{"formula": "ScMg2Ag8", "sg": "C2/m", "xc": "DFT (r2SCAN)", "volume [Å³/atom]": 17.7}
{"formula": "Li3GeS2", "sg": "P-3m1", "xc": "DFT (r2SCAN)", "volume [Å³/atom]": 17.8}
{"formula": "La2GdO3", "sg": "Immm", "xc": "DFT (r2SCAN)", "volume [Å³/atom]": 16.2}
{"formula": "Yb2SiS4", "sg": "P2_1/m", "xc": "DFT (r2SCAN)", "volume [Å³/atom]": 21.6}
{"formula": "ruthenium monoboride", "sg": "P-6m2", "xc": "SOGGA", "volume [Å³/atom]": 9.8}
{"formula": "gamma-magnesium silver antimonide", "xc": "DFT (r2SCAN)", "volume [Å³/atom]": 24.6, "expt.": "MgAgSb (I-4c2): volume = 22.27 Å³/atom (diffraction)"}
{"formula": "Ag3CuTeS", "sg": "I2_13", "xc": "HSE06+D3", "volume [Å³/atom]": 19.5}
{"formula": "InGa2TeSe2", "sg": "P3m1", "case": "+3.6% biaxial strain in the (0001) plane", "xc": "HSE06+D3(BJ)", "volume [Å³/atom]": 28.0}
{"formula": "RbPdF6", "sg": "R-3m", "xc": "DFT (PBEsol)", "volume [Å³/atom]": 16.1}
{"formula": "W2MoSe4Te2", "sg": "P3m1", "case": "+1.5% biaxial strain in the (0001) plane", "xc": "SevenNet-0+D3(BJ) (machine-learned potential)", "volume [Å³/atom]": 22.3}
{"formula": "BaSiN2", "sg": "Cmce", "xc": "r2SCAN+rVV10", "volume [Å³/atom]": 15.1, "expt.": "volume = 15.09 Å³/atom (150 K, diffraction)"}
{"formula": "La5GeSe4", "sg": "I4/m", "xc": "r2SCAN+rVV10", "volume [Å³/atom]": 28.7}
{"formula": "V9O21(PO4)", "sg": "I-4", "xc": "DFT (r2SCAN)", "volume [Å³/atom]": 11.3}
{"formula": "FePd5", "sg": "P4/mmm", "xc": "SevenNet-l3i5 (machine-learned potential)", "volume [Å³/atom]": 15.0}
{"formula": "Cd6S2Se3Te", "sg": "Pm", "case": "-1.6% uniaxial strain along [001]", "xc": "Stillinger-Weber (force field)", "volume [Å³/atom]": 27.4}
{"formula": "CuCrGeS4", "sg": "Imma", "xc": "DFT (r2SCAN)", "volume [Å³/atom]": 17.5}